crystal	space group	case	theory	mean atomic volume [Å^3/atom]	experiment
Ba2NBr	R-3m	-	DFT (PBE)	30	-
cubic Fe2SiTa	No. 225	-	DFT (r2SCAN)	12	-
monoclinic BiNaS2	No. 5	-	HSE06+D3	22	-
monoclinic H2LiO4P	No. 7	-	r²SCAN+D4	9	H2LiO4P (Pna21): volume 10.29 Å³/atom (diffraction)
rock-salt BaO	No. 225	-	DFT-LDA	20	-
rhombohedral BiSe2Tl	No. 166	-	DFT (PBEsol)	29	-
TaHS2	P63/mmc	-	r²SCAN+D3	15	-
B1 LaS	-	(001)-plane biaxial strain: +3%	DFT (r2SCAN)	27	unstrained LaS (Fm-3m): volume 25.08 Å³/atom (diffraction)